{"formula": "tetragonal Ti₄CrFe₃", "sg": "P4/mmm", "xc": "r²SCAN", "cell volume per atom [A^3/atom]": 13.1}
{"formula": "hexagonal Rb₃Ta₃O₆(BO₃)₂", "sg": "P-62m", "xc": "r²SCAN", "cell volume per atom [A^3/atom]": 13.4}
{"formula": "orthorhombic Ge₇C₃", "sg": "Imm2", "xc": "LDA", "cell volume per atom [A^3/atom]": 15.1}
{"formula": "monoclinic K₂Zn₃SnAs₄", "sg": "Cm", "xc": "r2SCAN+rVV10", "cell volume per atom [A^3/atom]": 24.6}
{"formula": "orthorhombic Y₃SbO₇", "sg": "Cmcm", "xc": "r²SCAN", "cell volume per atom [A^3/atom]": 13.2}
{"formula": "triplite Mn₂(PO₄)F", "xc": "r2SCAN+U", "cell volume per atom [A^3/atom]": 12.0, "expt.": "volume 11.92 Å³/atom (diffraction)"}
{"formula": "triclinic Co₃SnSi₂", "sg": "P1", "xc": "r²SCAN", "cell volume per atom [A^3/atom]": 12.3}
{"formula": "SrAg2S2", "sg": "I41/amd", "case": "-0.75% uniaxial strain along [100]", "xc": "r²SCAN", "cell volume per atom [A^3/atom]": 23.8}